{"formula": "Rb4SeTe", "sg": "R-3m", "case": "-1.2% biaxial strain in the (11-20) plane", "xc": "PBEsol", "wavenumber of the lowest-lying optical phonon at the Brillouin zone centre (negative if imaginary) [1/cm]": 34.85, "orientationally averaged electronic relative permittivity ε_r,∞": 3.487, "direction-averaged n(0)": 1.867}
{"formula": "C₁₀H₁₅N₃OS", "sg": "P1̄, triclinic", "xc": "r²SCAN with spin–orbit coupling", "valence-band spin splitting [meV]": 0.00, "spin-splitting parameter α of the valence band [eV Å]": 0.00, "CB spin splitting [meV]": 0.00, "conduction-band spin-splitting coefficient α [eV Å]": 0.00}
{"formula": "scandium gallium oxide (Sc₃Ga₅O₁₂)", "sg": "Ia3̄d, cubic", "xc": "HSE06", "calculated band gap [eV]": 5.5}
{"formula": "ErPO4", "sg": "I41/amd", "case": "N on O's site", "xc": "HSE06", "remark": "4f levels left out", "(+/0) level relative to the valence band maximum [eV]": 1.36, "(+/0) level's depth below the conduction band minimum [eV]": 6.72, "(0/−) level relative to the valence band maximum [eV]": 2.85, "(0/−) level's depth below the conduction band minimum [eV]": 5.24}
{"formula": "Mg₂Cd₄S₄TeSe", "sg": "Cm, monoclinic", "xc": "PBEsol", "remark": "doubtful", "orientationally averaged electronic relative permittivity ε_r,∞": 5.988, "direction-averaged n(0)": 2.447}
{"formula": "Ag₃VSe₂S₂", "sg": "Cmm2, orthorhombic", "case": "T/K = 300", "xc": "r²SCAN+rVV10", "3rd-order/2nd-order force ratio in percent for thermal displacements with classical statistics": 22, "four-phonon scattering as a percentage of all scattering of heat-carrying phonons": 42, "percentage of κ_lat carried by phonon coherences": 8}
{"formula": "Sr-Pt-Al compound SrPt₂Al₃", "sg": "C2/m, monoclinic", "xc": "r2SCAN", "bandwidth of hyperbolic dispersion [eV]": 0.00, "⟨ε_2^inter⟩ (800–2500 nm)": 47}
{"formula": "Mg-Ir-In compound MgIrIn", "sg": "P4₂/mmc, tetragonal", "xc": "r2SCAN", "unscreened free-carrier plasma energy ħω_p [eV]": 6.30, "minimum unscreened plasma energy over polarizations [eV]": 4.60, "lowest plasmon frequency [eV]": 12.66, "−ε′/ε″ (633 nm)": 0.50, "percentage of solar radiation absorbed by an opaque slab [%]": 40, "daylight transmission at 10 nm thickness [%]": 59}
{"formula": "lithium gold antimonide (Li₄Au₃Sb)", "sg": "I4/mmm, tetragonal", "xc": "HSE12s", "D(E) averaged from about 0.2 eV below to about 0.2 eV above E_F [states/eV per atom]": 0.168}
{"formula": "molybdenum sulfide (MoS₂)", "sg": "P6₃/mmc, hexagonal", "xc": "r²SCAN+rVV10", "hull distance [meV atom⁻¹]": 24, "cohesive energy per atom [eV per atom]": 5.02, "theoretical density [g/cm³]": 4.50, "measured": "cohesive energy 5.18 eV per atom, density 5 g/cm³ (C7 type, single crystal, X-ray density)"}
{"formula": "Fm-3m LiF(100) on P-4m2 InGaAs2(001) [zincblende (100)], fit 3", "xc": "r²SCAN+rVV10 with HSE06 band edges", "ΔE_v (film relative to the substrate) [eV]": -5.76, "ΔE_c (film relative to the substrate) [eV]": 5.53}
{"formula": "tetragonal MnCuAs", "sg": "P4/nmm", "xc": "r2SCAN", "mean force-constant self-term for Mn [N/m]": 71, "mean force-constant self-term for Cu [N/m]": 63, "mean force-constant self-term for As [N/m]": 129}
{"formula": "Sc3C2Ge", "sg": "P63/mmc", "case": "-1.5% biaxial strain in the (11-20) plane", "xc": "r2SCAN", "D(E) averaged from about 0.4 eV below to about 0.4 eV above E_F [states/eV per atom]": 0.581, "E_strained − E_unstrained [meV atom⁻¹]": 3.007, "average in-plane stress (σ_xx + σ_yy)/2 (tensile > 0) [GPa]": -2.398}
{"formula": "Mn₀.₅Co₀.₅Sn₂", "sg": "I4/mcm, tetragonal", "case": "random alloy", "xc": "r2SCAN", "cell volume per atom [Å^3/atom]": 20}
{"formula": "lanthanum yttrium indium telluride (LaY₂In₃Te₆)", "sg": "C2/m, monoclinic", "xc": "r²SCAN+rVV10", "C46 [GPa]": 12.8}
{"formula": "KGeO₂H", "sg": "Cmcm, orthorhombic", "xc": "G0W0+BSE", "E_B of the lowest-lying direct exciton [eV]": 3.353, "energy of the lowest optically active exciton [eV]": 4.138, "589 nm refractive index with excitonic contributions included": 1.538}
{"formula": "LiBaPO4", "sg": "P31c", "xc": "r2SCAN", "mean force-constant self-term for Li [N/m]": 90, "mean force-constant self-term for Ba [N/m]": 91, "mean force-constant self-term for P [N/m]": 1021, "mean force-constant self-term for O [N/m]": 320}
{"formula": "Al2Te2IBr", "sg": "Cm", "xc": "HSE06", "calculated direct gap E_g^dir [eV]": 2.80, "bandgap calculated with spin–orbit coupling (SOC) [eV]": 2.34, "calculated direct gap E_g,dir with spin-orbit coupling included [eV]": 2.60}
{"formula": "lanthanum yttrium manganese silicide (LaYMn₄Si₄)", "sg": "P4/mmm, tetragonal", "xc": "r2SCAN", "(ρλ)_max (worst transport axis) [×10⁻¹⁶ Ω m²]": 46.6}
{"formula": "KY3F10", "sg": "Fm-3m", "case": "Mg on Y's site", "xc": "HSE06", "(0/−) level relative to the valence band maximum [eV]": 1.79, "(0/−) level's depth below the conduction band minimum [eV]": 7.38}
{"formula": "tungsten chromium silicide (WCrSi₄)", "sg": "C2/m, monoclinic", "xc": "r2SCAN", "D(E_F) with spin-orbit interaction [per eV per atom]": 0.08, "cohesive energy with SOC [eV per atom]": 5.20}
{"formula": "FeSi-type RuSi", "sg": "P2₁3, cubic", "case": "-1% [110] uniaxial strain", "xc": "GLLB-SC", "calculated minimum direct band gap [eV]": 0.399, "measured": "unstrained RuSi (P213): band gap 0.26 eV (electrical transport)"}
{"formula": "Fe3Rh4Ga", "sg": "P4/mmm", "xc": "r2SCAN", "average Bader volume of Fe [Å^3]": 10.2, "average Bader volume of Rh [Å^3]": 16.4, "average Bader volume of Ga [Å^3]": 11.1}
{"formula": "Ag₀.₇₃₃Cu₀.₂₆₇GaO₂", "sg": "R3̄m, rhombohedral", "case": "random alloy", "xc": "HSE06", "bandgap calculated with spin–orbit coupling (SOC) [eV]": 2.03, "smallest vertical energy gap at the Brillouin-zone points calculated [eV]": 4.31, "calculated bowing parameter b of the energy gap [eV]": 0.54}